First-principles data

Tl2Te3 (Cc) | HSE | calculated minimum direct band gap 1.17 eV | calculated band gap including spin-orbit coupling 0.52 eV | calculated spin-orbit-corrected direct band-gap energy 1.01 eV; vs experiment: Tl2Te3 (C2/c): band gap = 0.68 eV
LiUO2(PO4) (P-1) | r²SCAN | calculated minimum direct band gap 2.41 eV | calculated band gap including spin-orbit coupling 2.18 eV
spinel MnFe2O4 (Fd-3m), based on the r²SCAN + U crystal structure | r2SCANh | calculated minimum direct band gap 1.19 eV
Cu2Ga2Te3S (C2) | r2SCAN+rVV10 | calculated minimum direct band gap 0.81 eV | calculated band gap including spin-orbit coupling 0.72 eV
Cu2NiO4 (C2/m) | HSE | calculated minimum direct band gap 1.90 eV
CeNdH2Br4 (P-6m2) | HSE (remark: 4f levels left out) | calculated minimum direct band gap 4.09 eV
BaNiH6 (R-3m) | HSE | calculated minimum direct band gap 3.48 eV | calculated band gap including spin-orbit coupling 3.19 eV
NiInPuO6 (P-31c) | HSE | calculated minimum direct band gap 2.49 eV